DFT results

At the r2SCAN level, Ba3Sn3N4 in I4mm shows a maximum on-site magnetic moment of 0.16 μB, a saturation magnetisation μ_0M_s of 0.00 T, a magnitude of the spin polarisation P at the Fermi energy of 0.00 % and an energy gain of the FM state over the most stable alternative spin configuration of -7 meV per magnetic atom.
At the r2SCAN+U level, Rb2LiCeF6 in No. 225 (remark: the magnetic order is undecided) shows a maximum on-site magnetic moment of 0.93 μB, a saturation magnetisation μ_0M_s of 0.07 T and an energy gain of the FM state over the most stable alternative spin configuration of 0.0 meV per magnetic atom.
At the r2SCAN+U level, FeTiO3 in No. 33 shows a maximum on-site magnetic moment of 3.40 μB, a saturation magnetisation μ_0M_s of 0.00 T and an energy gain of the FM state over the most stable alternative spin configuration of -18.8 meV per magnetic atom. Experimentally, FeTiO3 (R-3) has an ordered moment of 4 μB (for Fe, approximate, neutron diffraction).
According to r2SCANh, Ba2TcSi7O18 in No. 149 (remark: the magnetic order is undecided) has a maximum on-site magnetic moment of 1.77 μB, a saturation magnetisation μ_0M_s of 0.10 T and an energy gain of the FM state over the most stable alternative spin configuration of 0.0 meV per magnetic atom.
According to revTPSS, FeNi3B2 in No. 42 has a maximum on-site magnetic moment of 1.87 μB, a saturation magnetisation μ_0M_s of 0.00 T, a magnitude of the spin polarisation P at the Fermi energy of 0.00 % and an energy gain of the FM state over the most stable alternative spin configuration of -21 meV per magnetic atom.
At the r2SCAN level, Ti8VMo3Al4 in No. 25 shows a maximum on-site magnetic moment of 1.96 μB, a saturation magnetisation μ_0M_s of 0.00 T, a magnitude of the spin polarisation P at the Fermi energy of 0.00 % and an energy gain of the FM state over the most stable alternative spin configuration of -21 meV per magnetic atom.
At the r2SCAN level, CaFeIn in No. 62 shows a maximum on-site magnetic moment of 2.97 μB, a saturation magnetisation μ_0M_s of 0.00 T, a magnitude of the spin polarisation P at the Fermi energy of 0.00 % and an energy gain of the FM state over the most stable alternative spin configuration of -30 meV per magnetic atom.
According to r2SCAN, MgNi4Al6SiO16 in No. 122 has a maximum on-site magnetic moment of 1.62 μB, a saturation magnetisation μ_0M_s of 0.00 T and an energy gain of the FM state over the most stable alternative spin configuration of -5.3 meV per magnetic atom.
According to r2SCAN+U+rVV10, Rb2Cu3O4 in No. 166 (remark: the magnetic order is undecided) has a maximum on-site magnetic moment of 0.58 μB, a saturation magnetisation μ_0M_s of 0.24 T and an energy gain of the FM state over the most stable alternative spin configuration of 0.0 meV per magnetic atom.
At the r2SCAN level, Mn6Ni16As7 in No. 225 (remark: the magnetic order is undecided) shows a maximum on-site magnetic moment of 3.93 μB, a saturation magnetisation μ_0M_s of 0.84 T, a magnitude of the spin polarisation P at the Fermi energy of 39 % and an energy gain of the FM state over the most stable alternative spin configuration of 3 meV per magnetic atom.
According to r2SCAN, Fe11Ir5 in No. 123 has a maximum on-site magnetic moment of 3.19 μB, a saturation magnetisation μ_0M_s of 2.11 T, a magnitude of the spin polarisation P at the Fermi energy of 43 % and an energy gain of the FM state over the most stable alternative spin configuration of 86 meV per magnetic atom.
At the r2SCAN+U level, MgVO2 in No. 141 shows a maximum on-site magnetic moment of 2.19 μB, a saturation magnetisation μ_0M_s of 0.00 T and an energy gain of the FM state over the most stable alternative spin configuration of -228 meV per magnetic atom.
According to r2SCAN, Fe3Co4 in C2/m has a maximum on-site magnetic moment of 2.95 μB, a saturation magnetisation μ_0M_s of 2.35 T, a magnitude of the spin polarisation P at the Fermi energy of 50 % and an energy gain of the FM state over the most stable alternative spin configuration of 232 meV per magnetic atom.
According to r2SCAN, MgIrO3 in R-3 has a maximum on-site magnetic moment of 0.53 μB, a saturation magnetisation μ_0M_s of 0.22 T, a magnitude of the spin polarisation P at the Fermi energy of 100 % and an energy gain of the FM state over the most stable alternative spin configuration of 7.8 meV per magnetic atom.
According to HSE06, FeO in No. 12 has a maximum on-site magnetic moment of 3.39 μB, a saturation magnetisation μ_0M_s of 0.00 T and an energy gain of the FM state over the most stable alternative spin configuration of -54 meV per magnetic atom. As measured, FeO (Fm-3m) has an ordered moment of 4.03 μB (for Fe, for the composition Fe₀.₉₉O, at 8 K, by neutron diffraction, on a powder).
According to r2SCAN, Cr3Ni3Pd in No. 107 has a maximum on-site magnetic moment of 2.95 μB, a saturation magnetisation μ_0M_s of 0.13 T, a magnitude of the spin polarisation P at the Fermi energy of 6 % and an energy gain of the FM state over the most stable alternative spin configuration of -360 meV per magnetic atom.
According to r2SCAN, Sc3MgSi in No. 64 (remark: the magnetic order is undecided) has a maximum on-site magnetic moment of 0.41 μB, a saturation magnetisation μ_0M_s of 0.15 T, a magnitude of the spin polarisation P at the Fermi energy of 18 % and an energy gain of the FM state over the most stable alternative spin configuration of 1 meV per magnetic atom.